DFT results

r²SCAN gives NaFeS2O8 (No. 12) (remark: not the ground state) a cell length a of 8.021 angstrom, a unit cell dimension b of 5.203 angstrom and a cell length c of 7.080 angstrom. As measured, it has a = 8.02, b = 5.14, c = 7.18 Å (on the paper's own axes).
r²SCAN with spin–orbit coupling gives BaCu2GeS4 (P3121) an intrinsic electrical conductivity in the a direction divided by the relaxation time at 900 K of 0.00086 ×10¹⁸ per Ω m s and a conductivity-to-relaxation-time ratio (undoped, c direction, 900 K) of 0.00071 ×10¹⁸ per Ω m s.
r²SCAN gives Hf5CuSb3 (P63/mcm) a cell length a of 8.532 angstrom and a cell length c of 5.725 angstrom. In the lab, it shows a = 8.476, c = 5.724 Å (Hf5Sn3Cu type).
r²SCAN predicts that BaAl2O4 (No. 182) (-2.4% biaxial strain in the (0001) plane) has a strain-induced change in total energy of 11.52 meV atom⁻¹ and an average in-plane stress (tensile positive) of -5.082 GPa.
r²SCAN and r²SCAN+rVV10 gives MoTe2 (P-6m2) (remark: signs depend on the cell's orientation) a r22^el of -0.26 pm/V.
HSE predicts that Sn7C (No. 215) (remark: doubtful: it includes the strain energy of another functional's geometry) has a ΔH_mix from the Fd-3m end members C and Sn of 448.0 meV atom⁻¹.
LAK gives Ba2BiSbO6 (No. 148) (remark: doubtful: it includes the strain energy of another functional's geometry) a ΔEf of -2.32 eV/atom.
r²SCAN gives Ce6MnSi2S14 (No. 143) an in-plane (ab) electron effective mass of 20 m_0 and a conduction-band effective mass along c of 13 m_0.
r²SCAN predicts that Hf4TaRu5 (No. 123) has an interband part of Im ε(ω) at a photon energy of 3 eV of 19 and an interband part of Im ε(ω) at a photon energy of 5 eV of 14.
r²SCAN gives LiV2Se4 (No. 12) a V 3d PDOS at EF (states/eV/V atom) of 1.05 and a Se 4p PDOS at EF (states/eV/Se atom) of 0.18.
HSE predicts that Rb2Tl2SnBr6 (C2/m) has a calculated minimum direct energy gap of 3.26 eV, a calculated band gap with SOC of 2.96 eV and a calculated lowest direct bandgap including spin-orbit interaction of 3.02 eV.
r²SCAN gives Ba3Rh2In (P21/c) a closest Rh–In contact distance of 2.67 angstrom and a closest Ba–Rh contact distance of 2.78 angstrom.
r²SCAN+rVV10 gives Ba2ZrTe2S2 (No. 139) (at 300 K) an upper cut-off frequency enclosing 50% of the integrated spectral thermal conductivity κ(ω) for 100 nm grains of 65 cm-1 and an upper cut-off frequency enclosing 90% of the integrated spectral thermal conductivity κ(ω) for 100 nm grains of 190 cm-1.
r²SCAN+rVV10 predicts that Sr4S3 (No. 166) has an interband part of Im ε(ω) at a photon energy of 3 eV of 0.30 and an interband part of Im ε(ω) at a photon energy of 5 eV of 4.0.
GGA-PBEsol predicts that Ba2SbSnAs (No. 11) has a ΔEf of -0.83 eV/atom.
r²SCAN predicts that the (0001) surface of Ti3TaAl2 (No. 164) (a half-occupied layer of Ti termination above Al) has a WF of 3.34 eV.